{"compound": "BiTlCs2H2", "space_group": "Imm2", "system": "gap: own, wavelength: 589, thickness: 500", "method": "r2SCAN meta-GGA", "calculated absorption onset relative to the band gap [eV]": 0.13, "calculated Kane energy at the minimum direct band gap [eV]": 0.24, "polarization anisotropy of the absorption onset [eV]": 0.47, "α at λ = 589 nm [per μm]": 21.85, "maximum theoretical power conversion efficiency (PCE) of a solar absorber layer 500 nm thick [%]": 23.8, "589 nm refractive index": 2.56}
{"compound": "GaBaGeH", "space_group": "P3m1", "system": "+3% biaxial strain parallel to (11-20)", "method": "PET-OMat-S (machine-learned potential)", "strain energy [meV per atom]": 10.60, "average of the two in-plane principal stresses (tension taken as positive) [GPa]": 2.411}
{"compound": "zinc-blende aluminum monophosphide", "method": "DFT (PBE)", "static k value": 10.4, "experiment": "static permittivity 9.8 (compilation)"}
{"compound": "ZnAgF3", "space_group": "Pm-3m", "method": "r2SCAN meta-GGA", "magnetization M [μB/atom]": 0.00}
{"compound": "indium orthovanadate", "space_group": "Cmcm", "method": "r2SCAN meta-GGA", "volume [Å³/atom]": 13.6, "experiment": "volume 13.53 Å³/atom (diffraction)"}
{"compound": "Tl3OBr", "space_group": "P63/mmc", "method": "r2SCAN+rVV10", "electron density-of-states effective mass [m_0]": 0.85, "effective electron mass mn* in the direction of lowest mass [m_0]": 0.20, "electron effective mass in the heaviest direction [m_0]": 2.05, "CB to CB+1 separation ΔE at the CBM k-point [eV]": 0.40, "m*_DOS,h [m_0]": 1.08, "mh* along the lightest direction [m_0]": 0.34}
{"compound": "TiBN", "space_group": "Cmcm", "method": "r2SCAN meta-GGA", "crystal density [g/cc]": 4.75, "cohesive energy of the solid [eV per atom]": 6.43, "electronic DOS g(EF) [per eV per atom]": 0.23}
{"compound": "Co4FeMnSi2", "space_group": "P4/mmm", "method": "r2SCAN meta-GGA", "magnetization M [μB/atom]": 1.38, "experiment": "Co2Fe0.5Mn0.5Si (alloy, Heusler, Fm-3m): saturation moment per atom 1.38 μB (epitaxial film, low temperature, SQUID magnetometry)"}
{"compound": "PtK2P", "space_group": "Cmcm", "method": "r2SCAN+rVV10", "crystal density [g/cc]": 4.99, "energy relative to competing phases [meV per atom]": 6, "cohesive energy of the solid [eV per atom]": 3.45, "electronic DOS g(EF) [per eV per atom]": 0.28}
{"compound": "diantimony tritelluride", "space_group": "R-3m", "system": "ultrathin sheet, 2L", "method": "PBE+D3(BJ)", "energy of cleavage [J/m2]": 0.48}
{"compound": "UBC", "space_group": "Cmcm", "method": "r2SCAN meta-GGA", "volume [Å³/atom]": 12.2}
{"compound": "PbHClF2", "space_group": "P21/m", "method": "r2SCAN+rVV10", "crystal density [g/cc]": 6.17, "energy relative to competing phases [meV per atom]": 2, "cohesive energy of the solid [eV per atom]": 3.63}
{"compound": "beta-zirconium", "space_group": "Im-3m", "method": "r2SCAN meta-GGA", "D(E) averaged from about 0.2 eV below to about 0.2 eV above EF [states/eV per atom]": 1.757, "average band velocity magnitude at EF [10⁵ m/s]": 4.114, "ħω_p (directional average) [eV]": 6.411, "directionally averaged resistivity–mean free path product [10⁻¹⁶ Ω m²]": 5.756, "energy relative to hcp [meV per atom]": 117.9}
{"compound": "hexagonal diamond elemental silicon", "method": "WC", "volume [Å³/atom]": 20.4, "experiment": "Si (Fd-3m): volume 20.02 Å³/atom (300 K, diffraction)"}
{"compound": "OsFeTcGe", "space_group": "F-43m", "method": "r2SCAN meta-GGA", "maximum atomic magnetic moment μ_max [μB]": 2.94, "μ_0M_s [T]": 0.00, "modulus of the electron spin polarization P(EF) [%]": 0.0, "energy by which FM order is favored over the best competing order [meV per magnetic atom]": -20}
{"compound": "TiNbCN", "space_group": "P3m1", "system": "fixed NbWCN cell", "method": "DFT (PBEsol)", "D(E) averaged from about 0.2 eV below to about 0.2 eV above EF [states/eV per atom]": 0.758, "average band velocity magnitude at EF [10⁵ m/s]": 2.469, "ħω_p (directional average) [eV]": 3.693, "bare in-plane plasma frequency ωp,ab [eV]": 4.022, "c-axis Drude plasma frequency [eV]": 2.928, "directionally averaged resistivity–mean free path product [10⁻¹⁶ Ω m²]": 10.30}
{"compound": "filled skutterudite Ru4LaP12", "method": "BLYP", "D(E) averaged from about 0.4 eV below to about 0.4 eV above EF [states/eV per atom]": 0.236}
{"compound": "fcc titanium", "method": "AM05", "D(E) averaged from about 0.2 eV below to about 0.2 eV above EF [states/eV per atom]": 1.656, "average band velocity magnitude at EF [10⁵ m/s]": 3.534, "ħω_p (directional average) [eV]": 6.007, "directionally averaged resistivity–mean free path product [10⁻¹⁶ Ω m²]": 5.273, "energy relative to hcp [meV per atom]": 54.53, "experiment": "Ti (P63/mmc): plasma energy 2.52 eV (Drude fit by eye to infrared optical constants)"}
{"compound": "AlB2P2As", "space_group": "I-4m2", "method": "DFT (PBEsol)", "volume [Å³/atom]": 15.0}
{"compound": "ZrPdCl8", "space_group": "P2", "method": "HSE06+D3", "calculated lowest direct bandgap [eV]": 2.41, "crystal density [g/cc]": 3.18, "energy relative to competing phases [meV per atom]": 42}
{"compound": "Al15Ta2Ti3", "space_group": "I4/mmm", "method": "DFT (PBE)", "crystal density [g/cc]": 4.74, "energy relative to competing phases [meV per atom]": 0, "cohesive energy of the solid [eV per atom]": 4.55, "electronic DOS g(EF) [per eV per atom]": 0.30}
{"compound": "BaBeSi", "space_group": "P63/mmc", "method": "r2SCAN+rVV10", "magnetization M [μB/atom]": 0.00}
{"compound": "Ba3Ge2O4Te3", "space_group": "R3m", "method": "r2SCAN+rVV10", "crystal density [g/cc]": 5.35, "energy relative to competing phases [meV per atom]": -20, "cohesive energy of the solid [eV per atom]": 4.85, "experiment": "density 5.366 g/cm³ (trigonal, X-ray density)"}
{"compound": "NaCsSiF6", "space_group": "F-43m", "method": "r2SCAN0", "magnetization M [μB/atom]": 0.00}